First-principles data

[SevenNet-0+D3(BJ) (machine-learned potential)] GaBrI2 (P-1), at 2 GPa: volume = 33.1 Å³ per atom
[r2SCAN] Ca4RhCu (C2/c): volume = 28.1 Å³ per atom
[r²SCAN+rVV10] Y2OTe2 (C2/m): volume = 24.4 Å³ per atom
[revTPSS] MoPt12 (Im-3): volume = 15.5 Å³ per atom
[PBEsol] wurtzite-kesterite Ag2ZnSiS4, under uniaxial strain of -3% in the [001] direction: volume = 20.0 Å³ per atom
[HSE06] Zn3STe2 (P3m1), under uniaxial strain of +1% in the [1-100] direction: volume = 26.0 Å³ per atom
[r2SCAN] Y6SiP2S3 (C2/m): volume = 22.5 Å³ per atom
[r2SCAN] Ga1.75Co0.25O3 (C2/m), disordered solid solution: volume = 10.4 Å³ per atom
[r2SCAN] TaWMo (Fmm2): volume = 16.4 Å³ per atom
[r2SCAN] TiNb6Mo3 (P2_1/m): volume = 17.1 Å³ per atom
[Hartree-Fock] MgCdSTe (R3m): volume = 30.6 Å³ per atom
[optB86b-vdW] Mo2TeI2 (Cmcm): volume = 29.6 Å³ per atom
[BLYP] La3Zn2Ga (P4/mmm), (100) biaxial strain, ε = +1.5%: volume = 28.8 Å³ per atom
[PBEsol] Cu3Al3SiSe8 (P-4): volume = 21.8 Å³ per atom
[r²SCAN+rVV10] CuGe2Sb2 (R3): volume = 25.6 Å³ per atom
[r2SCAN] KNa5AlAs3 (P-1): volume = 24.9 Å³ per atom
[r²SCAN+rVV10] K2PtTe2 (Immm): volume = 33.6 Å³ per atom
[r2SCAN] SrPbZr3O8 (Cm): volume = 15.6 Å³ per atom
[rev-vdW-DF2] TaC (P63/mmc): volume = 13.0 Å³ per atom [measured: TaC (Fm-3m): volume 11.04 Å³/atom (diffraction)]
[r2SCAN] FeIr (P-6m2): volume = 13.2 Å³ per atom
[PBEsol] Au2ZnGa3 (Pn-3m): volume = 18.4 Å³ per atom
[r2SCAN] Ga4Si (Pmma): volume = 18.4 Å³ per atom
[r2SCAN] TiW3Mn4 (Im-3m): volume = 13.1 Å³ per atom
[r2SCAN] Ru2ZrAl (P4/mmm): volume = 15.3 Å³ per atom